First-principles data

K3In2I5 (C2/m) was studied in PBEsol, where its minimum optical phonon frequency ω_min at the Γ point (imaginary modes negative) equals 31.30 1/cm.
calcium hafnium vanadium antimonide (Ca2HfVSb4) (P2/m) was studied in r2SCAN, where its minimum optical phonon frequency ω_min at the Γ point (imaginary modes negative) equals 55.60 1/cm.
Within r2SCAN, Cs2Na3LiF6 (C2) is found to have a minimum optical phonon frequency ω_min at the Γ point (imaginary modes negative) of 38.78 1/cm, a relative permittivity εr (electronic contribution, averaged over directions) of 2.113 and a directionally averaged long-wavelength refractive index of 1.454.
Within PET-OMAD-S (machine-learned potential), the Sr-Mg-Au-Ga compound SrMg2AuGa (I4mm) is found to have a minimum optical phonon frequency ω_min at the Γ point (imaginary modes negative) of 76.96 1/cm.
the Pt-Ag-Au compound Pt2AgAu (P2/m) (ε_biax = +1% in the (001) plane) was studied in HSE06, where its minimum optical phonon frequency ω_min at the Γ point (imaginary modes negative) equals 69.84 1/cm.
Sr2AsCl (R-3m) (ε_biax = +2% in the (0001) plane) was studied in PBEsol, where its minimum optical phonon frequency ω_min at the Γ point (imaginary modes negative) equals 81.13 1/cm, its relative permittivity εr (electronic contribution, averaged over directions) equals 5.928 and its directionally averaged long-wavelength refractive index equals 2.435.
Within SevenNet-0 (machine-learned potential), the Mn-Ni-Ga compound MnNi3Ga2 (P-3m1) is found to have a minimum optical phonon frequency ω_min at the Γ point (imaginary modes negative) of 79.19 1/cm.
Within r2SCAN, Fr2RhF5 (P4/mmm) (-3% biaxial strain in the (001) plane) is found to have a minimum optical phonon frequency ω_min at the Γ point (imaginary modes negative) of 47.62 1/cm.
potassium calcium indium chloride (KCa2InCl6) (R3) was studied in r2SCAN, where its minimum optical phonon frequency ω_min at the Γ point (imaginary modes negative) equals 41.21 1/cm, its relative permittivity εr (electronic contribution, averaged over directions) equals 2.897, its directionally averaged long-wavelength refractive index equals 1.702 and its Δn (ne − no) equals -0.020.
the Ru-Cu-Al compound RuCuAl4 (R-3m) was studied in MACE-MPA-0 (machine-learned potential), where its minimum optical phonon frequency ω_min at the Γ point (imaginary modes negative) equals 88.34 1/cm.
Within PBEsol, rhombohedral LaAlO3 (R-3c) (+1.5% [1-100]/[11-20] shear strain) is found to have a minimum optical phonon frequency ω_min at the Γ point (imaginary modes negative) of 45.37 1/cm, a relative permittivity εr (electronic contribution, averaged over directions) of 4.778 and a directionally averaged long-wavelength refractive index of 2.186. In the lab, unstrained LaAlO3 (R-3c) shows a refractive index of 2 (at 1240 nm, spectroscopic ellipsometry). In the lab, unstrained LaAlO3 (perovskite, R-3c) shows an electronic permittivity of 4.51 (single crystal, FTIR reflectivity with factorized TO-LO fit).
Within PBEsol, In2GaAlP4 (Amm2) is found to have a minimum optical phonon frequency ω_min at the Γ point (imaginary modes negative) of 53.98 1/cm, a mean phonon thermal conductivity κph at a temperature of 300 K of 34.15 W/mK and a mean κ_lat of the monoisotopic crystal at room temperature of 34.52 W/mK.
Within PET-MAD-S 1.6 (machine-learned potential), ordered Sn0.5Ge1.5C (P3m1) is found to have a minimum optical phonon frequency ω_min at the Γ point (imaginary modes negative) of 82.06 1/cm.
Within PBEsol, Al3BP3As (Pmm2) (ε_biax = -1% in the (001) plane) is found to have a minimum optical phonon frequency ω_min at the Γ point (imaginary modes negative) of 81.48 1/cm, a mean phonon thermal conductivity κph at a temperature of 300 K of 31.54 W/mK and a mean κ_lat of the monoisotopic crystal at room temperature of 31.65 W/mK.
lead cadmium tin selenide (PbCdSnSe3) (P3m1) (same cell size and shape as PbCdSnS3) was studied in PET-OMAD-S (machine-learned potential), where its minimum optical phonon frequency ω_min at the Γ point (imaginary modes negative) equals 67.48 1/cm.
Within r2SCAN, La2Y2O4TeSe (Amm2) (+2% (001) biaxial strain, out-of-plane dimension fixed) is found to have a minimum optical phonon frequency ω_min at the Γ point (imaginary modes negative) of 40.98 1/cm, a relative permittivity εr (electronic contribution, averaged over directions) of 5.891 and a directionally averaged long-wavelength refractive index of 2.427.